First-principles data

Formula, Space group, Case, Method, Result, experiment
2H-ScCuO2, P63/mmc, +2% uniaxial strain along [0001], r²SCAN, lattice parameter along the a axis 3.195 Å; unit cell dimension c 11.58 Å; mass density 4.560 g/cm3; nearest-neighbor distance averaged over all atoms 1.915 Å; minimum first-shell distance around O 1.846 Å; distance from oxygen to the furthest atom in its first coordination sphere 1.846 Å, "unstrained ScCuO2 (delafossite, 2H, P63/mmc): a = 3.223, c = 11.413 Å"
PdO2F5, P1, uniaxial strain ∥ [001]: -2.4%, r2SCAN+D3(BJ), lattice parameter along the a axis 3.986 Å; cell length b 4.812 Å; unit cell dimension c 6.035 Å; mass density 3.981 g/cm3; nearest-neighbor distance averaged over all atoms 1.730 Å; minimum first-shell distance around F 1.895 Å, -
Cu3Pb, Pmmn, -, r²SCAN, lattice parameter along the a axis 4.210 Å; cell length b 5.490 Å; unit cell dimension c 5.379 Å; mass density 10.63 g/cm3; nearest-neighbor distance averaged over all atoms 2.571 Å; minimum nearest-neighbour distance for Pb 2.834 Å, -
NbRhCo4, F-43m, "Fe substituting for Co, 1 in 16", r²SCAN, lattice parameter along the a axis 6.679 Å; mean dopant–neighbour distance over the 6 closest atoms 2.365 Å; ΔV/V (per-atom volumes) 0.277 %, -
CrSb3S8, R-3m, -, r2SCAN+rVV10, lattice parameter along the a axis 7.239 Å; unit cell dimension c 17.60 Å; mass density 4.203 g/cm3; nearest-neighbor distance averaged over all atoms 2.482 Å; average distance from S to its 3 nearest neighbors 2.542 Å, -
CaWO4, P2/c, -, HSE, lattice parameter along the a axis 5.162 Å; cell length b 5.858 Å; unit cell dimension c 5.142 Å, -
hexagonal InGaO3, P6_3/mmc, "Ta dopant on a Ga site, 1 out of 6", r²SCAN, lattice parameter along the a axis 3.379 Å; unit cell dimension c 12.13 Å; ΔV/V (per-atom volumes) 4.234 %, -
AgHg2InS4, Cm, -, r²SCAN, lattice parameter along the a axis 15.21 Å; cell length b 4.147 Å; unit cell dimension c 7.210 Å; mass density 6.155 g/cm3; nearest-neighbor distance averaged over all atoms 2.494 Å; conventional-cell β 116.9 deg, -
Sc3RuAg2, P4/mmm, -, r²SCAN, lattice parameter along the a axis 3.271 Å; unit cell dimension c 10.47 Å; mass density 6.694 g/cm3; nearest-neighbor distance averaged over all atoms 2.862 Å; average distance from Ag to its 14 nearest neighbors 3.135 Å, -
CuGaSnSe4, I-4, (001)-plane biaxial strain: -1%, HSE, lattice parameter along the a axis 5.599 Å; unit cell dimension c 11.22 Å; mass density 5.361 g/cm3; nearest-neighbor distance averaged over all atoms 2.445 Å; minimum first-shell distance around Cu 2.448 Å; distance from copper to the furthest atom in its first coordination sphere 2.448 Å, unstrained CuGaSnSe4 (tetragonal): density = 5.42 g/cm³ (calculated from X-ray cell)
C2H4P4, Cc, at 3 GPa, HSE06+D3, lattice parameter along the a axis 5.902 Å; cell length b 13.60 Å; unit cell dimension c 6.942 Å; mass density 1.880 g/cm3; nearest-neighbor distance averaged over all atoms 1.451 Å; minimum first-shell distance around P 1.413 Å, -
MgCuP, F-43m, -, r²SCAN, lattice parameter along the a axis 5.792 Å; mass density 4.061 g/cm3; nearest-neighbor distance averaged over all atoms 2.508 Å; minimum nearest-neighbour distance for Cu 2.508 Å, -
BaMgSeSO8, R3, -, HSE, lattice parameter along the a axis 4.975 Å; unit cell dimension c 22.63 Å; mass density 4.115 g/cm3; nearest-neighbor distance averaged over all atoms 1.710 Å; minimum first-shell distance around Se 1.634 Å; distance from selenium to the furthest atom in its first coordination sphere 1.652 Å, -
HfPo, P6_3/mmc, -, r²SCAN, lattice parameter along the a axis 3.759 Å; unit cell dimension c 8.295 Å; mass density 12.68 g/cm3; nearest-neighbor distance averaged over all atoms 3.002 Å; shortest interatomic contact 3.002 Å, "a = 4.058, c = 6.717 Å (diffraction)"
Sn5Te6, C2/m, "P substituting for Te (site 1 of 3), 1 in 18", rVV10, lattice parameter along the a axis 7.632 Å; cell length b 4.411 Å; unit cell dimension c 21.75 Å; mean dopant–neighbour distance over the 6 closest atoms 3.006 Å; ΔV/V (per-atom volumes) -2.069 %, -
CoPdNi2, P-6m2, "Zn dopant on a Pd site, 1 out of 9", r²SCAN, lattice parameter along the a axis 2.569 Å; unit cell dimension c 8.267 Å; mean dopant–neighbour distance over the 12 closest atoms 2.599 Å; ΔV/V (per-atom volumes) -0.557 %, -
wurtzite-stannite Cu2CdGeS4, Pmn2_1, -, LAK, lattice parameter along the a axis 7.827 Å; cell length b 6.663 Å; unit cell dimension c 6.397 Å, "a = 7.692, b = 6.555, c = 6.299 Å (diffraction, on the paper's own axes)"
B2 NiAl, -, -, HSE06+D3, lattice parameter along the a axis 2.823 Å, a = 2.887 Å (298 K)
HfSeTe, P3m1, (0001)-plane biaxial strain: +3%, r2SCAN+D3(BJ), lattice parameter along the a axis 3.978 Å; unit cell dimension c 6.416 Å; mass density 7.271 g/cm3; nearest-neighbor distance averaged over all atoms 2.764 Å; minimum first-shell distance around Hf 2.693 Å; distance from hafnium to the furthest atom in its first coordination sphere 2.907 Å, -
SrMg4La, F-43m, "Mn dopant on a Mg site, 1 out of 16", r²SCAN, lattice parameter along the a axis 8.904 Å; mean dopant–neighbour distance over the 6 closest atoms 3.094 Å; ΔV/V (per-atom volumes) -1.166 %, -
C4H12Br4FeP, F-43m, -, r2SCAN+D3(BJ), lattice parameter along the a axis 11.00 Å; mass density 2.329 g/cm3; nearest-neighbor distance averaged over all atoms 1.407 Å; minimum first-shell distance around Fe 2.346 Å; distance from iron to the furthest atom in its first coordination sphere 2.346 Å, -
CoGe2, Cmce, uniaxial strain ∥ [100]: -2%, r²SCAN, lattice parameter along the a axis 10.57 Å; cell length b 5.632 Å; unit cell dimension c 5.632 Å; mass density 8.089 g/cm3; nearest-neighbor distance averaged over all atoms 2.441 Å; minimum first-shell distance around Co 2.431 Å, unstrained CoGe2 (face-centered orthorhombic): density = 7.5 g/cm³
Heusler Mn2VGa, Fm-3m, -, vdW-DF-cx, lattice parameter along the a axis 5.746 Å, a = 6.095 Å (diffraction)
In4N3As, Cm, "Al substituting for In (next to 4 N), 1 in 16", r²SCAN, lattice parameter along the a axis 13.68 Å; cell length b 3.677 Å; unit cell dimension c 6.417 Å; mean dopant–neighbour distance over the 4 closest atoms 2.038 Å; ΔV/V (per-atom volumes) -2.259 %, -
Zn3TlInSe6, R3, -, r²SCAN, lattice parameter along the a axis 7.021 Å; unit cell dimension c 20.09 Å; mass density 5.746 g/cm3; nearest-neighbor distance averaged over all atoms 2.485 Å, -
SrSeO4, I4_1/a, -, HSE, lattice parameter along the a axis 5.253 Å; unit cell dimension c 12.24 Å; mass density 4.533 g/cm3; nearest-neighbor distance averaged over all atoms 1.805 Å; shortest interatomic contact 1.643 Å, SrSeO4 (P21/c): density = 4.25 g/cm³
In2BP3O12, P6_3/m, -, SCAN, lattice parameter along the a axis 8.183 Å; unit cell dimension c 7.776 Å, "a = 8.17, c = 7.737 Å (293 K, diffraction)"
Ti3TaGa2N2, P3m1, "Fe dopant on a Ga site (next to 6 Ga and 6 Ti), 1 out of 8", r²SCAN, lattice parameter along the a axis 2.999 Å; unit cell dimension c 13.43 Å; mean dopant–neighbour distance over the 12 closest atoms 2.877 Å; ΔV/V (per-atom volumes) -0.176 %, -
Ni2CuIn5, Imm2, at 16 GPa, r²SCAN, lattice parameter along the a axis 3.006 Å; cell length b 4.120 Å; unit cell dimension c 21.51 Å; mass density 9.413 g/cm3; nearest-neighbor distance averaged over all atoms 2.593 Å; minimum first-shell distance around In 2.551 Å, -
ZnN6, P2_1/c, (001)-plane biaxial strain: +1%, r2SCAN+D3(BJ), lattice parameter along the a axis 3.475 Å; cell length b 16.25 Å; unit cell dimension c 7.256 Å; mass density 2.608 g/cm3; nearest-neighbor distance averaged over all atoms 1.279 Å; minimum first-shell distance around Zn 1.982 Å, "ZnN6 (P21/c): a = 3.459, b = 16.261 Å (experimental cell quoted from ICSD 430428, on the paper's own axes)"
1T-HfS2, P-3m1, "Bi substituting for S, 1 in 18", r2SCAN+D3(BJ), lattice parameter along the a axis 3.630 Å; unit cell dimension c 6.080 Å; mean dopant–neighbour distance over the 3 closest atoms 3.026 Å; ΔV/V (per-atom volumes) 2.713 %, -
HfTiS4, -, "Ta dopant on a Hf site in a sheet, 1 out of 6", r²SCAN, lattice parameter along the a axis 3.521 Å; cell length b 6.096 Å; out-of-plane distance between the outermost atoms 2.909 Å; mean dopant–neighbour distance over the 6 closest atoms 2.452 Å; relative variation of the area per atom -1.315 %, -